Simulation summary

Compound & Space group & Case & Theory & Remark & Result & measured \\
\hline
monoclinic HfMo2O8 & C2/c & Al-on-Hf substitution & HSE06 & - & (+3/+2) CTL above the VBM 0.43 eV; (+3/+2) CTL below the CBM 3.95 eV; (+2/+1) CTL above the VBM 1.06 eV; (+2/+1) CTL below the CBM 3.32 eV; (+1/−1) CTL above the VBM 1.54 eV; (+1/−1) CTL below the CBM 2.84 eV & - \\
hexagonal AgCu2Sn2 & P-6m2 & - & HSE06 & doubtful: it includes the strain energy of another functional's geometry & formation energy from the elements 0.20 eV/atom & - \\
trigonal MgHg4Se5 & P3m1 & - & r2SCAN+rVV10 & - & bulk modulus 52 GPa & - \\
tetragonal ZrZnAl2 & P4/mmm & - & r²SCAN & - & formation energy from the elements -0.52 eV/atom & - \\
monoclinic Ba3Sc2P4 & C2/c & - & r²SCAN & - & calculated E_gap 1.41 eV & - \\
monoclinic HfTeSe4 & C2/m & neutral Te vacancy, 36-atom host supercell, chemical potentials taken from the elemental phases & rVV10 & doubtful: the cell, or its vacuum, may be too small for this result & ΔEf 1.14 eV & - \\
orthorhombic Pd2NiSi & Cmcm & - & r²SCAN & - & bulk resistivity times mean free path along the axis where the product is largest 14.9 ×10⁻¹⁶ Ω m² & - \\
tetragonal Pb4ZnTeSe4 & I4/m & - & PET-OMAD-S (machine-learned potential) & - & C44 9.28 GPa; Hill-averaged Poisson ratio 0.378; longitudinal sound velocity vl (polycrystalline) 2.718 km s⁻¹; transverse sound velocity vt of the polycrystalline aggregate 1.203 km s⁻¹; Debye temperature from elastic constants 134.4 K & - \\
InGeO3 & P-31m & at 600 K & r²SCAN & - & phonon thermal conductivity (κph) 9.1 W/m·K; phonon thermal conductivity of the isotopically pure crystal 9.1 W/m·K; polycrystalline lattice thermal conductivity (100 nm grain size) 4.8 W/m·K; phonon thermal diffusivity 3.5 mm²/s; CV 2.63 MJ/(m³ K); heat-capacity-weighted anharmonic linewidth (% of frequency) 2.7 & - \\
orthorhombic Sc2CoAgAl4 & Amm2 & - & r²SCAN & - & DOS within ~0.2 eV of EF 0.428 states/eV per atom & - \\
zinc-blende MgSe (100) surface & F-43m & top layer a half-occupied layer of Mg, then Se & r2SCAN+rVV10 & - & offset of the empty surface band minimum below the bulk CBM 0.18 eV; mean in-plane tensile surface stress -0.3 N/m & - \\
Au3TaTe4 & P-43m & - & r2SCAN+rVV10 & - & D_calc 8.85 g cm⁻³; formation energy ΔEcp relative to the most competing phases 4 meV atom⁻¹; cohesive energy 3.87 eV/atom & - \\
tetragonal SnGeO4 (100) surface & I41md & 9.8 Å thick & SevenNet-l3i5+D3(BJ) (machine-learned potential) & - & γ_surf 1.16 J/m² & - \\
FeRuIrAl & P4mm & - & r²SCAN & - & bulk modulus 244 GPa & - \\
Ba2BiScO6 & Fm-3m & - & GW (G₀W₀@r2SCAN) & - & calculated E_gap 3.83 eV & - \\
tetragonal BeInAlSe4 & I-4 & - & GGA-PBEsol & - & unit-cell edge length a 5.577 Å; c-axis lattice parameter 10.62 Å; D_calc 4.690 g cm⁻³; mean nearest-neighbor separation 2.317 Å; mean separation ⟨d⟩ between selenium and its 3 closest neighbors 2.414 Å & - \\
tetragonal B7NP6 & I-4m2 & (001) in-plane biaxial strain of +1.5% & optB88-vdW & - & calculated E_gap 0.77 eV & - \\
rhombohedral BaAl2TiO6 & R3 & R3 configuration, 33% heteroatomic pairs & r²SCAN & - & average volume per atom 13.8 Å³/atom & - \\
orthorhombic TaNb2Ge6 & C222 & - & r²SCAN & - & ωp 3.54 eV; root-mean-square Fermi velocity 4.05 ×10⁵ m/s; λ × ρ0 17.7 ×10⁻¹⁶ Ω m²; ωp,min 3.37 eV; maximum plasma energy ħω_p 3.75 eV; product of bulk resistivity and mean free path (ρ0λ) along the optimal axis 16.5 ×10⁻¹⁶ Ω m² & - \\
Gd2Mo2O7 & I41/a & - & r2SCAN+U & - & modulus of elasticity in shear 89.5 GPa; modulus of elasticity 233 GPa; Poisson coefficient 0.30; D_calc 7.35 g cm⁻³; bulk modulus 194 GPa; A^U 0.01 & Gd2Mo2O7 (Fd-3m): bulk modulus 151.8 GPa (powder, 295 K, synchrotron XRD in a diamond anvil cell) \\
1T-TaTe2 & P-3m1 & - & LDA & - & DOS within ~0.2 eV of EF 0.596 states/eV per atom; ⟨vF⟩ 5.274 10⁵ m/s & - \\
As(0001)–1L GaTe interface & - & - & r2SCAN+rVV10 & - & unrelaxed interfacial cleavage energy 0.213 J/m²; monolayer–substrate separation 3.776 Å; work function Φ of the contact 4.338 eV; vacuum level shift on adding the 2D layer -0.157 eV & - \\
melt-quenched amorphous Ag11Sb33Te17S39 (at.%) & - & - & r2SCAN+rVV10 & a learned potential made the glass; its conductivities tend to be high & Cahill-Watson-Pohl minimum thermal conductivity at T = 300 K 0.30 W/m·K; κ_min (Cahill-Pohl, high-T limit) 0.31 W/m·K; longitudinal sound speed cL 2.51 km s⁻¹; shear sound velocity 1.31 km s⁻¹ & - \\
monoclinic CsMn2Br6 & C2/m & - & r2SCAN+U+rVV10 & - & electron band mass 3.00 m₀ & - \\
BaAlBO3F2 & P63/m & at 8 GPa & r²SCAN & doubtful & reciprocal of the direction-averaged inverse hole effective mass 5.268 m₀ & - \\
La6GeP2Te3 & C2/m & - & r2SCAN+rVV10 & - & occupied Te 5p band center relative to the Fermi level -3.48 eV & - \\
Cs2MnCl2F2 & I4/mmm & - & r2SCAN+U+rVV10 & - & E_above_hull 65 meV atom⁻¹; D_calc 4.13 g cm⁻³ & - \\
orthorhombic Ce2RhN3 & Immm & - & r²SCAN & - & N 2p PDOS per atom integrated over occupied states 3.9; occupied N 2p band center relative to the Fermi level -3.53 eV & - \\
ThFe4P2 & Pnnm & - & r²SCAN & - & Th 6d PDOS per atom integrated over occupied states 3.1; occupied Th 6d band center relative to the Fermi level -3.39 eV; Th 5f PDOS per atom integrated over occupied states 0.7; occupied Th 5f band center relative to the Fermi level -2.06 eV; Fe 3d PDOS per atom integrated over occupied states 6.8; occupied Fe 3d band center relative to the Fermi level -2.61 eV & - \\
monoclinic Ba2Y2O5 & C2/m & - & r2SCAN+D3(BJ)-ATM & - & average electronic part of the relative permittivity 3.913; static refractive index n(0) averaged over directions 1.978 & - \\
orthorhombic FeOCl & Pmmn & - & r²SCAN & - & cohesive energy E_coh 4.36 eV/atom & - \\
SrF2(111)/Ba2SnO4(001) stack & - & - & r2SCAN+rVV10 & - & work of interfacial separation 0.38 J/m²; minimum interfacial distance 2.71 Å; interface dipole 0.52 eV & - \\